* AlB2-type NbB2 (P6/mmm, #191): DFT-LDA mean density of states in a window of roughly ±0.2 eV centred on EF 0.333 states/eV per atom, average band velocity magnitude at EF 8.296 10⁵ m/s
* trigonal AgTeSe (P-3m1, #164): r2SCAN+rVV10 mean absorption cross section per unit volume of a small sphere in water at wavelengths from 700 to 1350 nm 2.1 μm² per μm³, mean absorption cross section per unit volume of a small sphere in water at wavelengths from 400 to 700 nm 8.7 μm² per μm³
* chalcopyrite BeSiN2, O-on-N substitution, substitution level 1/16: mBJ computed maximum gap around the Fermi energy 4.608 eV, computed energy of the lowest unoccupied state relative to the highest occupied state 0.000 eV
* hexagonal BaAuAs (P6_3/mmc, #194): r²SCAN ρ_calc 8.22 g/cm^3, energy relative to competing phases -148 meV per atom, energy of cohesion 3.86 eV/atom, N(EF) 0.04 per eV per atom
* monoclinic Sc2GaAl3N6 (Cm, #8): GGA-PBEsol B0 174 GPa
* triclinic Rb4PbO4 (P-1, #2): r²SCAN ρ_calc 4.83 g/cm^3, energy relative to competing phases -78 meV per atom, energy of cohesion 3.27 eV/atom
* orthorhombic NH4NO2 (Imm2, #44): HSE06+D3 ΔEf -0.4 eV/atom; vs observed: NH4NO2 (solid): formation enthalpy -61.3 kcal/mol (single crystal, 298 K)
* zinc blende ZnS, external pressure of 12 GPa: GW (G₀W₀@PBEsol) computed Eg (direct) 3.904 eV; vs observed: ZnS (zincblende, F-43m) at ambient pressure: band gap 3.8 eV (direct)
* Co2HfSi2 (I4/mmm): PET-OMAD-S (machine-learned potential) average volume per atom 13 Å³ per atom
* NaCl-type KI: GGA-PBE average volume per atom 46 Å³ per atom; vs observed: volume 43.78 Å³/atom (diffraction)
* trigonal Hf2TiN3 (P-3m1, #164), at the lattice parameters of Hf2ZrN3: rev-vdW-DF2 computed bandgap energy 0.0 eV
* trigonal CdHgS2 (P3m1, #156), +1.5% equibiaxial strain in (0001): GGA-PBE strain energy 3.009 meV per atom, mean in-plane stress σ∥ (positive = tensile) 1.299 GPa